Calculated properties

| compound | symmetry | theory | remark | result | experimental value |
|---|---|---|---|---|---|
| TlSc₄Se₃ | P6₃/mmc, hexagonal | r2SCAN meta-GGA | - | mass density 5.98 g cm⁻³; decomposition energy ΔEd (compound minus competing phases) 23 meV atom⁻¹; cohesion energy 4.66 eV atom⁻¹; DOS at EF 0.62 per eV per atom | - |
| ordered WTe₀.₅Se₁.₅ | P3m1, trigonal | r²SCAN+rVV10 | - | mass density 9.29 g cm⁻³; decomposition energy ΔEd (compound minus competing phases) 32 meV atom⁻¹; cohesion energy 5.02 eV atom⁻¹ | - |
| GeIrF₈ | C2/c, monoclinic | r²SCAN+rVV10 | - | mass density 5.75 g cm⁻³; decomposition energy ΔEd (compound minus competing phases) 9 meV atom⁻¹; cohesion energy 3.95 eV atom⁻¹ | - |
| Sc₆ReAs₂ | P6̄2m, hexagonal | r2SCAN meta-GGA | - | mass density 5.47 g cm⁻³; decomposition energy ΔEd (compound minus competing phases) -10 meV atom⁻¹; cohesion energy 4.95 eV atom⁻¹; DOS at EF 0.68 per eV per atom | - |
| Ga₄V₂O₉ | P3̄c1, trigonal | r²SCAN+U | - | mass density 5.89 g cm⁻³ | - |
| KAsTe | R3̄m, rhombohedral | r2SCAN meta-GGA | - | mass density 3.55 g cm⁻³; decomposition energy ΔEd (compound minus competing phases) -3 meV atom⁻¹; cohesion energy 2.70 eV atom⁻¹ | - |
| Gd₅Ti₂TaO₁₄ | P1, triclinic | r2SCAN meta-GGA | - | mass density 7.56 g cm⁻³; decomposition energy ΔEd (compound minus competing phases) 18 meV atom⁻¹; cohesion energy 7.11 eV atom⁻¹ | - |
| Zn₅CN₂ | I4̄m2, tetragonal | r²SCAN+rVV10 | - | mass density 6.43 g cm⁻³; decomposition energy ΔEd (compound minus competing phases) 334 meV atom⁻¹; cohesion energy 2.96 eV atom⁻¹; DOS at EF 0.00 per eV per atom | - |
| CaNb₂CN₂ | P3̄m1, trigonal | r2SCAN meta-GGA | - | mass density 6.22 g cm⁻³; cohesion energy 6.52 eV atom⁻¹; DOS at EF 0.184 per eV per atom | - |
| Ni2AuGa | Cmmm | r2SCAN meta-GGA | - | mass density 12.21 g cm⁻³; avg. NN distance rNN 2.599 Å; cell length a 5.359 Å; lattice parameter b 6.853 Å; c-axis lattice parameter 2.845 Å; mean distance d_avg of the 12 nearest atoms from the Ga site 2.653 Å | - |
| non-crystalline GeTe (atomic ratio Ge:Te = 15:85) | - | a learned potential | - | ρ 5.490 g cm⁻³; number of atoms per unit volume 27.70 atoms/nm³; average coordination 2.553 | - |
| Pd₄B | C2/c, monoclinic | r2SCAN meta-GGA | - | mass density 10.66 g cm⁻³; decomposition energy ΔEd (compound minus competing phases) -4 meV atom⁻¹; cohesion energy 4.76 eV atom⁻¹; DOS at EF 0.28 per eV per atom | - |
| Te₂S₅ | P3₁21, trigonal | r²SCAN+rVV10 | - | mass density 3.67 g cm⁻³; decomposition energy ΔEd (compound minus competing phases) 49 meV atom⁻¹; cohesion energy 2.86 eV atom⁻¹ | - |
| ordered SrMg₂Sn₀.₅Ge₁.₅ | P4̄m2, tetragonal | r2SCAN meta-GGA | - | mass density 4.14 g cm⁻³ | - |
| non-crystalline Hf–Al–La–Zr–O–N (18.2 at.% Hf, 10.3 at.% Al, 5.9 at.% La, 5.1 at.% Zr, 40 at.% O and 20.6 at.% N) | - | r²SCAN+rVV10 | a learned potential made the glass | ρ 7.17 g cm⁻³ | - |
| hcp elemental silver | P6₃/mmc, hexagonal | r2SCAN meta-GGA | - | mass density 10.33 g cm⁻³; avg. NN distance rNN 2.903 Å; cell length a 2.903 Å; c-axis lattice parameter 4.753 Å; Ag–neighbour distance averaged over the 12 closest atoms 2.905 Å | a = 2.93, c = 4.79 Å (diffraction); Ag (cubic, Fm-3m): density = 10.49 g/cm³ |
| ordered Mg₀.₅Zn₀.₅Pt | I4/mmm, tetragonal | r2SCAN meta-GGA | - | mass density 13.52 g cm⁻³; decomposition energy ΔEd (compound minus competing phases) -2 meV atom⁻¹; cohesion energy 4.42 eV atom⁻¹; DOS at EF 0.22 per eV per atom | - |
| HfCu₄Al₃ | P4/mmm, tetragonal | DFT (PBEsol) | - | mass density 7.745 g cm⁻³; avg. NN distance rNN 2.585 Å; cell length a 4.117 Å; c-axis lattice parameter 6.497 Å; mean distance d_avg of the 13 nearest atoms from the Cu site 2.741 Å | - |
| TiGeSi | Cmmm, orthorhombic | r2SCAN meta-GGA | - | mass density 5.449 g cm⁻³; avg. NN distance rNN 2.683 Å; cell length a 4.656 Å; lattice parameter b 8.414 Å; c-axis lattice parameter 4.623 Å; mean distance d_avg of the 10 nearest atoms from the Ti site 2.731 Å | - |
| La₂CoCu₃Ge₄ | P4̄m2, tetragonal | r2SCAN meta-GGA | - | mass density 7.54 g cm⁻³ | - |
| TiTa₃ | P4/nmm, tetragonal | DFT (PBEsol) | - | mass density 14.10 g cm⁻³; avg. NN distance rNN 2.814 Å; cell length a 3.271 Å; c-axis lattice parameter 13.00 Å; average first-shell bond length around the Ta site 2.968 Å | - |
| Pd5TlP | P4/mmm | r2SCAN meta-GGA | - | mass density 11.46 g cm⁻³; decomposition energy ΔEd (compound minus competing phases) -39 meV atom⁻¹; cohesion energy 4.15 eV atom⁻¹; DOS at EF 0.15 per eV per atom | - |
| amorphous Ge25Sb20Se55 | - | r²SCAN+rVV10 | a learned potential made the glass | ρ 4.86 g cm⁻³ | - |
| Na₄RuIr₃Ge₄ | Pm, monoclinic | r2SCAN meta-GGA | - | mass density 8.44 g cm⁻³; decomposition energy ΔEd (compound minus competing phases) 95 meV atom⁻¹; cohesion energy 4.23 eV atom⁻¹; DOS at EF 0.29 per eV per atom | - |
| GeMo₂O₇ | P2₁/c, monoclinic | r²SCAN+rVV10 | - | mass density 5.85 g cm⁻³; decomposition energy ΔEd (compound minus competing phases) 33 meV atom⁻¹; cohesion energy 5.63 eV atom⁻¹; DOS at EF 0.22 per eV per atom | - |
| NaTlIn2Cl4 | P2/m | r2SCAN meta-GGA | - | mass density 4.106 g cm⁻³; avg. NN distance rNN 3.021 Å; cell length a 7.640 Å; lattice parameter b 4.335 Å; c-axis lattice parameter 7.717 Å; β (conventional cell) 108.7 deg | - |
| Sn₂AsTe | R3m, rhombohedral | r²SCAN+rVV10 | - | mass density 6.43 g cm⁻³; decomposition energy ΔEd (compound minus competing phases) 60 meV atom⁻¹; cohesion energy 3.25 eV atom⁻¹; DOS at EF 0.36 per eV per atom | - |
| non-crystalline Hf–Si–Al–O (17.3 at.% Hf, 12.9 at.% Si, 3.7 at.% Al and 66 at.% O) | - | r²SCAN+rVV10 | a learned potential made the glass | ρ 6.00 g cm⁻³ | - |
| PbBiO(AsO₄) | C2/m, monoclinic | r2SCAN meta-GGA | - | mass density 7.87 g cm⁻³ | - |
| AlSi3 | P63/mmc | r2SCAN meta-GGA | - | mass density 2.15 g cm⁻³; decomposition energy ΔEd (compound minus competing phases) 203 meV atom⁻¹; cohesion energy 4.20 eV atom⁻¹; DOS at EF 0.30 per eV per atom | - |
| CuCrIrO₆ | P3̄1c, trigonal | r2SCAN meta-GGA | - | mass density 7.31 g cm⁻³ | - |
| Li₂NbSbO₆ | R3, rhombohedral | r2SCAN meta-GGA | - | mass density 5.18 g cm⁻³; cohesion energy 5.23 eV atom⁻¹ | - |